- NbPt3 (Pmmn): r2SCAN shear modulus 90.4 GPa, Young modulus 244 GPa, transverse contraction ratio 0.35, crystal density 18 g cm⁻³, bulk modulus B 271 GPa, universal elastic anisotropy index 0.87
- Sn2P5O15 (Pc): r2SCAN shear modulus 21.4 GPa, Young modulus 54.8 GPa, transverse contraction ratio 0.28, crystal density 3.40 g cm⁻³, bulk modulus B 38.2 GPa, universal elastic anisotropy index 0.92
- YCuAl11 (C2/m): r2SCAN shear modulus 30.5 GPa, Young modulus 82.2 GPa, transverse contraction ratio 0.35, crystal density 3.42 g cm⁻³, bulk modulus B 89.5 GPa, universal elastic anisotropy index 0.48
- ReB2 (R-3m): r2SCAN shear modulus 290.7 GPa, Young modulus 682 GPa [experiment: ReB2 (P63/mmc): shear modulus 276 GPa (polycrystal, 300 K, resonant ultrasound spectroscopy), Young's modulus 712 GPa]
- Pd2Bi (I4/mmm): r2SCAN shear modulus 22.2 GPa, Young modulus 62.9 GPa, transverse contraction ratio 0.41, crystal density 12.6 g cm⁻³, bulk modulus B 121 GPa, universal elastic anisotropy index 2.2
- V4CdO11 (C2/m): r2SCAN shear modulus 50 GPa, Young modulus 128 GPa
- Ag12Zn3Sn (P4/mmm): r2SCAN shear modulus 25.8 GPa, Young modulus 71.2 GPa, transverse contraction ratio 0.38, crystal density 9.79 g cm⁻³, bulk modulus B 99.6 GPa, universal elastic anisotropy index 2.2
- Y4AlSe3 (Pm-3m): r2SCAN shear modulus 44.8 GPa, Young modulus 112 GPa, transverse contraction ratio 0.24, crystal density 5.19 g cm⁻³, bulk modulus B 72.7 GPa, universal elastic anisotropy index 1.2
- SrNiRuO6 (C2): r2SCAN+U shear modulus 39.4 GPa, Young modulus 105 GPa, transverse contraction ratio 0.34, crystal density 4.90 g cm⁻³, bulk modulus B 100 GPa, universal elastic anisotropy index 2.1
- Ni3LiSi (Cmcm): r2SCAN shear modulus 68 GPa, Young modulus 181 GPa
- Mn13Y10C18 (I-43m): r2SCAN shear modulus 98.2 GPa, Young modulus 239 GPa, transverse contraction ratio 0.22, crystal density 5.74 g cm⁻³, bulk modulus B 142 GPa, universal elastic anisotropy index 0.13
- Ni2TiO4 (Fd-3m): r2SCAN shear modulus 73 GPa, Young modulus 195 GPa
- ZnPtBa (P63/mmc): r2SCAN shear modulus 21.8 GPa, Young modulus 58.3 GPa, transverse contraction ratio 0.33, crystal density 8.45 g cm⁻³, bulk modulus B 56.0 GPa, universal elastic anisotropy index 0.28
- ScBiS3 (R3c): r2SCAN shear modulus 26.3 GPa, Young modulus 69.3 GPa, transverse contraction ratio 0.32, crystal density 4.84 g cm⁻³, bulk modulus B 62.4 GPa, universal elastic anisotropy index 0.16
- TiPd4Au3 (I4/mmm): r2SCAN shear modulus 47.6 GPa, Young modulus 131 GPa, transverse contraction ratio 0.37, crystal density 13.9 g cm⁻³, bulk modulus B 172 GPa, universal elastic anisotropy index 0.44
- Ni7Cr (Fm-3m): r2SCAN shear modulus 103 GPa, Young modulus 263 GPa, transverse contraction ratio 0.28, crystal density 8.89 g cm⁻³, bulk modulus B 202 GPa, universal elastic anisotropy index 0.90